Formula; Space group; Functional; Remark; Result; measured
C6H12Cl6N8O2P6; No. 2; HSE; -; "calculated minimum direct band gap 5.56 eV; calculated band gap with SOC 5.52 eV"; -
NbRbCs2Br8; No. 10; r2SCAN+rVV10; -; calculated minimum direct band gap 0.53 eV; -
Bi2CeO4Te; No. 123; HSE; -; calculated minimum direct band gap 0.22 eV; -
NpFr2I6; No. 225; HSE; -; calculated minimum direct band gap 2.22 eV; -
VHg2F8; No. 12; HSE; -; "calculated minimum direct band gap 3.50 eV; calculated band gap with SOC 3.37 eV"; -
YTb2Tl3Te6; No. 12; HSE; 4f levels left out; "calculated minimum direct band gap 1.65 eV; calculated band gap with SOC 0.84 eV; calculated lowest direct energy gap with spin–orbit effects 1.41 eV"; -
OsSe2Br12; No. 12; HSE; -; calculated minimum direct band gap 1.37 eV; -
ThAl4C4; I4/m; HSE; -; "calculated minimum direct band gap 0.83 eV; calculated band gap with SOC 0.36 eV"; -
rock salt CsF; -; HSE; -; calculated minimum direct band gap 7.52 eV; -
Mo2TlCsO8; No. 164; r²SCAN; -; "calculated minimum direct band gap 3.68 eV; calculated band gap with SOC 3.69 eV"; -
perovskite MgKF3; -; HSEsol; -; calculated minimum direct band gap 9.89 eV; -
V2BaO6; No. 21; r²SCAN; -; calculated minimum direct band gap 3.19 eV; -
BaOsO5; Imm2; HSE; -; "calculated minimum direct band gap 2.68 eV; calculated band gap with SOC 2.65 eV; calculated lowest direct energy gap with spin–orbit effects 2.65 eV"; -
double perovskite WCa3O6; -; r2SCANh; -; "calculated minimum direct band gap 4.73 eV; calculated band gap with SOC 4.44 eV; density 5.20 g/cc; E_hull (compound itself excluded from the hull) 8 meV/atom"; band gap 3.6 eV (powder, diffuse reflectance)
NH4VO3; Pbcm; HSE; -; "calculated minimum direct band gap 4.78 eV; calculated band gap with SOC 4.70 eV"; -
GaAl2Si4As3; R3m; r2SCANh; -; "calculated minimum direct band gap 1.72 eV; density 3.54 g/cc; E_hull (compound itself excluded from the hull) 42 meV/atom"; -